Computed values

At the r²SCAN+rVV10 level, AgSb2 in P-3m1, #164 shows a density of electronic states at ε_F of 0.38 per eV per atom.
At the HSE06 hybrid DFT level, Sr3In2Ge3O12 in Ia-3d shows a computed E_gap of 4.5 eV.
According to PBE+D3, C15 GdFe2 in Fd-3m has an E_form of -0.1 eV atom⁻¹. Experimentally, GdFe2 (Fd-3m) has a formation enthalpy of -35 kJ/mol (at 298 K, by solution calorimetry).
At the r2SCAN meta-GGA level, Ca2Zn7Ga in P-4m2, #115 shows a Ga NQCC (absolute value) of 11.9 MHz and a position of the highest-frequency peak in the gallium NQR spectrum of 5.96 MHz.
According to DFT (PBEsol), the V_{In} (q = 0) defect (next to 4 N) in In4N2PAs in P3m1, #156 (32-atom simulation cell, with respect to the elemental phases) has an energy of formation of 4.1 eV.
According to a dielectric-dependent hybrid + spin-orbit coupling, KTaO3/YSc0.5Lu0.5O3 on KTaO3(001) has a valence-band offset (KTaO3 minus YSc0.5Lu0.5O3) of -0.280 eV, a computed bandgap of KTaO3 of 3.775 eV and a computed bandgap of YSc0.5Lu0.5O3 of 6.729 eV.
According to HSE06 hybrid DFT, D022 VAl3 has an atomic volume of 14 Å3/atom.
At the r2SCAN meta-GGA level, Ca3Cu7Al2 in R-3m, #166 shows a compression modulus of 80 GPa.
According to r2SCAN meta-GGA, PdCu5Au6 in Immm has an ω_p of 7.29 eV, an rms electron group velocity at E_F of 10.3 ×10⁵ m/s, a ρ_0λ product of 9.95 ×10⁻¹⁶ Ω m², a plasma frequency along the direction where it is lowest of 7.08 eV, a largest intraband plasma frequency of 7.55 eV and a ρ_0λ along the best axis of 9.23 ×10⁻¹⁶ Ω m².
At the PET-OMat-S (machine-learned potential) level, LaYNi4In2 in P-6m2 shows an E_form of -0.4 eV atom⁻¹.
At the r2SCAN meta-GGA level, NbMo14Al in Cmmm, #65 shows a bulk resistivity times mean free path along the axis where the product is largest of 15.1 ×10⁻¹⁶ Ω m².
According to r2SCAN meta-GGA, BaZrSe3 in Pnma, #62 has a density ρ of 5.42 g/cm3, an E_hull (compound itself excluded from the hull) of 22 meV per atom and an E_coh of 4.99 eV atom⁻¹.
According to r²SCAN with HSE06 band edges, the H_{i} defect in CaV2O6 in C2/m, #12 has an emission FWHM at room temperature for hole capture in charge state 0 of 0.69 eV.
At the r²SCAN+rVV10 shifted to the HSE06 gap level, Li2PuBr6 in P-31m, #162 shows a computed absorption edge offset above E_g of 0.08 eV, a direct-transition absorption onset at α = 10 × 10⁴ cm⁻¹ of 3.23 eV, a coefficient of direct absorption for 589 nm light of 0.00 per μm and an ideal solar cell efficiency η (thickness L = 0.5 μm, direct absorption) of 15.4 %.
According to r2SCAN meta-GGA, Ba3Pt4Bi4 in Immm has a modulus of elasticity in shear of 17 GPa and a Young's modulus (Y) of 47 GPa.
At the HSE06 hybrid DFT level, HgTiO3 in P21/c, #14 shows a computed smallest direct gap of 3.99 eV and a computed E_g^SOC of 3.96 eV.